Calculated properties

* BaCr2P4O14 (space group #2): r2SCAN+U C_V,m at 50 K 44 J/(mol K), C_V,m at 100 K 124 J/(mol K), C_V,m at 200 K 250 J/(mol K), C_V,m at 298 K 332 J/(mol K), C_V,m at 600 K 447 J/(mol K), C_V,m at 1000 K 491 J/(mol K)
* ZnAu2PdY4 (space group #166), -2% uniaxial deformation along [11-20]: PBEsol+DMFT coefficient of the T-linear term in the electronic heat capacity 9.408 mJ/(mol K²)
* C48B26N26 glass (ρ = 2.574 g/cm³): r2SCAN+rVV10 (remark: a learned potential made the glass) S_vib(300 K) 0.740 k_B per atom, energy of zero-point motion 155 meV atom⁻¹
* ScNiRh4Ga2 (space group P4/mmm): DFT (r2SCAN) E_hull 0.0 meV atom⁻¹, cohesive energy 5.25 eV/atom, total density of states (TDOS) at E_F 0.26 per eV per atom, Sommerfeld constant without mass enhancement 4.88 mJ/(mol K²), density ρ 9.81 g/cc
* Co2Y (space group #191): DFT (r2SCAN) E_hull 23 meV atom⁻¹, cohesive energy 4.64 eV/atom, total density of states (TDOS) at E_F 0.26 per eV per atom, Sommerfeld constant without mass enhancement 1.86 mJ/(mol K²), density ρ 6.51 g/cc [measured: Co2Y (Fd-3m): Sommerfeld coefficient 36.3 mJ/(mol K²)]
* Zn4Au2Rh (space group #139): PBEsol+DMFT coefficient of the T-linear term in the electronic heat capacity 5.278 mJ/(mol K²)
* CrC (chromium monocarbide) (space group #225), +1.6% (110) biaxial strain: PBEsol+DMFT coefficient of the T-linear term in the electronic heat capacity 11.152 mJ/(mol K²)
* CuNi4Hf (space group #216): DFT (r2SCAN) E_hull 0.0 meV atom⁻¹, cohesive energy 5.16 eV/atom, total density of states (TDOS) at E_F 0.59 per eV per atom, Sommerfeld constant without mass enhancement 8.40 mJ/(mol K²), density ρ 10.82 g/cc, E_form (SOC) -0.347 eV/atom